A sheet of SrS2O6 (R3) (3 layers) was studied in HSE06+D3, where its energy of cleavage equals 0.10 J/m^2.
In the lab, undoped SrIn2O4 (orthorhombic, Pnma) shows a band gap of 3.8 eV (powder, UV-vis diffuse reflectance). Within DD-r2SCANH, the N$_\text{O}$ defect in strontium indium oxide (SrIn$_2$O$_4$) (Fd$\bar{3}$m) (1 in 16) is found to have a theoretical largest E$_g$ near the Fermi energy of 3.596 eV, a theoretical electronic gap between occupied and empty levels of 3.596 eV, a total spin magnetic moment of the cell of 1 μ_B and a largest single-site spin moment (m$_{max}$) of 0.605 μ_B.
6H-SiC(000$\bar{1}$) covered by LaH$_2$ was studied in r2SCAN with HSE06 band edges (remark: this method failed its lab check), where its electron injection barrier equals 2.18 eV and its hole injection barrier equals 0.73 eV.
NbTaSe (P4/nmm) was studied in r2SCAN+D3(BJ), where its volume per atom equals 18.6 Å^3/atom.
NiGePoO (P4/nmm) was studied in HSE, where its largest sphere-integrated Ni moment magnitude equals 0.48 μ_B.
TaCrBa$_2$O$_6$ (Fm$\bar{3}$m) (at 300 K) was studied in r2SCAN+U, where its ω at 50% κ$_{ph}$ accumulation equals 76 cm-1 and its ω at 90% κ$_{ph}$ accumulation equals 277 cm-1.
Pd$_6$Ni$_2$Co (Fmmm) was studied in r²SCAN, where its Co atomic magnetic moment μ(Co) equals 2.33 μ_B and its Ni atomic magnetic moment μ(Ni) equals 1.06 μ_B.
Within r²SCAN, a small hole polaron in pyrite-type ruthenium(IV) sulfide (remark: no self-trapped carrier was found) is found to have a polaron binding energy of 0.00 eV.
Cr$_4$AlAgTe$_8$ (F$\bar{4}$3m) was studied in r2SCAN+rVV10, where its rigidity modulus equals 24.7 GPa, its E-modulus equals 65.1 GPa, its ν equals 0.32, its D$_{calc}$ equals 6.04 g cm⁻³, its bulk modulus of elasticity equals 59.3 GPa and its universal elastic anisotropy (A$_U$) equals 0.25.
As measured, unstrained AgAlS2 (chalcopyrite, I-42d) has a band gap of 3.13 eV. AgAlS2 (P3m1) (-3% biaxial strain in the (0001) plane) was studied in HSE, where its theoretical smallest direct gap equals 2.633 eV.
Zn$_4$La$_3$Ge$_2$ (C2/m) was studied in r²SCAN, where its worst-axis ρ$_{0λ}$ equals 61.7 ×10⁻¹⁶ Ω m².
Within PET-OMat-S (machine-learned potential), Sr3FeCu2O6 (C2/m) (remark: without LO-TO splitting) is found to have a maximum zone-center phonon frequency (no LO-TO splitting) of 513 cm-1.